Within r2SCAN meta-GGA, Al2Ga3Mg (#65) is found to have an energy above hull of 104 meV/atom, a cohesive energy of 2.88 eV/atom, a states at Fermi level of 0.36 per eV per atom, an unenhanced Sommerfeld coefficient of 5.04 mJ/(mol K²) and a density of 4.62 g/cm³. Within r2SCAN meta-GGA, InFeLa4 (#71) is found to have an energy above hull of 78 meV/atom, a cohesive energy of 3.98 eV/atom, a states at Fermi level of 0.79 per eV per atom, an unenhanced Sommerfeld coefficient of 11.16 mJ/(mol K²) and a density of 6.61 g/cm³. TiBO3 (C2/c) was studied in harmonic phonons (r2SCAN+U, with PBEsol+U's Born charges), where its ratio of the lowest phonon gap's upper edge to its lower (1 if there is no gap) by r2SCAN+U equals 1.11, its zero-point energy by r2SCAN+U equals 100.8 meV per atom, its vibrational entropy at 298 K by r2SCAN+U equals 64.0 J/(mol K) and its harmonic heat capacity at 298 K by r2SCAN+U equals 77.0 J/(mol K). CoPt3Ge4 (Pm) was studied in r2SCAN meta-GGA, where its energy above hull equals 0.0 meV/atom, its cohesive energy equals 5.05 eV/atom, its states at Fermi level equals 0.23 per eV per atom, its unenhanced Sommerfeld coefficient equals 4.40 mJ/(mol K²), its density equals 12.45 g/cm³ and its formation energy with spin-orbit coupling equals -0.370 eV/atom. Within PBEsol+DMFT, RuW3 (#71) is found to have an electronic heat capacity coefficient γ of 9.056 mJ/(mol K²). Within r2SCAN+rVV10, LiZr3Se6 (P-3m1) is found to have an energy above hull of 10 meV/atom, a cohesive energy of 5.15 eV/atom, a states at Fermi level of 0.29 per eV per atom, an unenhanced Sommerfeld coefficient of 6.8 mJ/(mol K²) and a density of 5.39 g/cm³. Ag7Te2S2 (#12) was studied in r2SCAN meta-GGA, where its energy above hull equals 95 meV/atom, its cohesive energy equals 2.79 eV/atom, its states at Fermi level equals 0.41 per eV per atom, its unenhanced Sommerfeld coefficient equals 10.7 mJ/(mol K²), its density equals 7.03 g/cm³ and its formation energy with spin-orbit coupling equals -0.013 eV/atom. Within PBEsol+DMFT, C40 TiSi2 is found to have an electronic heat capacity coefficient γ of 3.237 mJ/(mol K²). Experimentally, TiSi2 (Fddd) has a Sommerfeld coefficient of 3.36 mJ/(mol K²) (from 1.6 to 22 K, from the heat capacity, on a single crystal).